Calculated properties

We ran r2SCAN meta-GGA on AgCu2Pd (P4/mmm) and found that its interband ε2 (0.5 eV) is 9.2, its interband ε2 (0.75 eV) is 8.3, its interband ε2 (1 eV) is 19, its interband ε2 (1.25 eV) is 26, its interband ε2 (1.5 eV) is 18 and its interband ε2 (2 eV) is 14. We ran r2SCAN meta-GGA on Ag4AuF5 (Immm) and found that its states at the Fermi level is 0.087 per eV per atom. We ran r2SCAN meta-GGA on MgZrIn6 (P4/mmm) and found that its unscreened plasma energy of free electrons is 5.12 eV, its least unscreened plasma energy over polarisations is 5.02 eV, its lowest plasmon is 12.14 eV, its plasmonic quality −ε1/ε2 at 633 nm is 0.61, its sunlight absorbed by an opaque piece is 26 % and its daylight through a 10 nm film is 15 %. We ran r2SCAN+rVV10 on Br2Cl4TcTl2 (I4/mmm) and found that its net magnetic moment is 0.00 μB per atom. When Fe2Ge3Mn (Cmmm) is calculated with r2SCAN+DMFT at 600 K with a fixed double counting, paramagnetic, with an assumed rate for phonons, the resistivity at 600 K by DMFT is 120 μΩ cm and the paramagnet's Seebeck coefficient at 600 K by DMFT is -4 μV/K. We ran r2SCAN+rVV10 on the titanium aluminide (001)/ScPt3(100) interface, fit 3 and found that its work of separation is 6.65 J/m², its shortest distance across is 2.68 Å and its contact potential is -0.555 eV. When VOSe (P3m1) is calculated with r2SCAN+rVV10, the elastic constant (C11) is 181 GPa, the elastic constant (C12) is 85.0 GPa, the elastic constant (C13) is 16.0 GPa, the elastic constant (C33) is 42.8 GPa, the elastic constant (C44) is 4.9 GPa and the elastic constant (C14) is 0.7 GPa. In the lab, BaF4Mg (Cmc21) shows an optical gap of 9.5 eV (absorption onset from transmission and excitation spectra). We ran r2SCAN0 on BaF4Mg (Cmc2_1) and found that its theoretical least direct gap is 10.67 eV. When C20H17N3O3 (P1) (pressurized to 2 GPa) is calculated with DD-RSH-CAM, the theoretical band gap is 5.53 eV. When Ir2MgRhY3Zn2 (Amm2) is calculated with r2SCAN meta-GGA, the plasma frequency is 3.66 eV, the rms Fermi velocity is 4.54 ×10⁵ m/s, the resistivity times mean free path is 18.3 ×10⁻¹⁶ Ω m², the lowest plasma frequency is 3.35 eV, the highest plasma frequency is 3.95 eV and the resistivity times mean free path along best axis is 14.4 ×10⁻¹⁶ Ω m². We ran r2SCAN with HSE06 band edges on the Hf5Ga3/Ga2AsP(001) interface (remark: this method failed its lab check) and found that its electron barrier is 0.99 eV and its hole barrier is 0.81 eV. We ran DFT (PBEsol) on H3LiPd (Pm-3m) and found that its bulk modulus is 95 GPa. When AuCaNSr2 (P4/mmm) is calculated with r2SCAN+rVV10, the formation energy is -0.71 eV per atom. When Ta5AuS (F-43m) is calculated with r2SCAN meta-GGA, the vibrational free energy (50 K) is 28 meV/atom, the vibrational free energy (100 K) is 24 meV/atom, the vibrational free energy (200 K) is 3 meV/atom, the vibrational free energy (298 K) is -29 meV/atom, the vibrational free energy (600 K) is -171 meV/atom and the vibrational free energy (1000 K) is -418 meV/atom. We ran r2SCAN+rVV10 on BiIrS2 (P3m1) and found that its formation energy is -0.37 eV per atom. In the lab, O4PTm (I41/amd) shows a Young's modulus of 162 GPa (polycrystal, 98% dense) and a Poisson's ratio of 0.303 (polycrystal, 98% dense). When zircon-type O4PTm is calculated with RPBE, the isotropic shear modulus is 61.9 GPa, the isotropic Young's modulus is 159 GPa, the isotropic Poisson's ratio is 0.286, the elastic constant C11 is 217 GPa, the elastic constant C12 is 24.7 GPa and the elastic constant C13 is 88.5 GPa. We ran r2SCAN+rVV10 on Bi5Ga2Sr4 (P2/m) and found that its formation energy is -0.70 eV per atom. We ran r2SCAN meta-GGA on MgSe3Zn2 (Cc) and found that its elastic constant (C44) is 22.0 GPa, its elastic constant (C55) is 21.2 GPa, its elastic constant (C66) is 27.7 GPa, its elastic constant (C15) is 9.4 GPa, its elastic constant (C25) is -9.0 GPa and its elastic constant (C35) is -0.3 GPa. When the diplatinum silicide/InGaAs2(110) interface is calculated with r2SCAN with HSE06 band edges (remark: this method failed a lab check: a barrier's change between two contacts on one III–V crystal; this method failed a lab check: a barrier's change between two nitrides or other such compounds on Si or Ge), the electron barrier is -0.0678 eV and the hole barrier is 0.587 eV. We ran r2SCAN+rVV10 on Cl6PbRbTb (P-31c) (remark: 4f levels left out) and found that its energy above hull is 56 meV/atom and its density is 3.64 g/cm³. We ran r2SCAN meta-GGA on MgVNi6 (P4/mmm) and found that its interband ε2 (0.5 eV) is 39, its interband ε2 (0.75 eV) is 66, its interband ε2 (1 eV) is 65, its interband ε2 (1.25 eV) is 56, its interband ε2 (1.5 eV) is 59 and its interband ε2 (2 eV) is 38. When Ge3SiW8 (P422) is calculated with r2SCAN meta-GGA, the lowest optical phonon at the zone centre (negative if imaginary) is 85.12 cm⁻¹. When KScGe2O6 (C2/c) is calculated with HSE06 hybrid DFT, the lattice thermal conductivity in its best direction at 300 K by the Boltzmann equation in HSE06 is 5.97 W/(m K). When La5NO2S4 (C2/m) is calculated with r2SCAN meta-GGA, the elastic constant (C46) is 1.6 GPa.